{"compound": "orthorhombic cesium tetraiodoaluminate", "space_group": "#52", "method": "HSEsol", "atomic volume [Å3/atom]": 48.0}
{"compound": "tetragonal AlGa₃P₄", "space_group": "#115", "method": "DFT-PBEsol", "atomic volume [Å3/atom]": 20.2}
{"compound": "Mn2ReCl7", "space_group": "C2", "method": "r2SCAN+rVV10", "atomic volume [Å3/atom]": 21.9}
{"compound": "delafossite LaCuO2", "space_group": "R-3m", "method": "r2SCAN+rVV10", "atomic volume [Å3/atom]": 17.9, "experimental value": "volume = 18.10 Å³/atom (diffraction)"}
{"compound": "orthorhombic ZnDyRbTe₃", "space_group": "#63", "method": "DFT-PBE", "atomic volume [Å3/atom]": 35.8}
{"compound": "1T-palladium ditelluride", "system": "-4.5% uniaxial strain along [11-20]", "method": "PET-MAD-S 1.6 (machine-learned potential)", "atomic volume [Å3/atom]": 25.1, "experimental value": "unstrained PdTe2 (P-3m1): volume = 23.90 Å³/atom (113 K, diffraction)"}
{"compound": "Zr3Hf", "space_group": "Pm-3m", "method": "DFT-PBEsol", "atomic volume [Å3/atom]": 22.1}
{"compound": "rutile titania", "space_group": "#136", "method": "DFT-PBE", "atomic volume [Å3/atom]": 10.7, "experimental value": "volume = 10.41 Å³/atom (diffraction)"}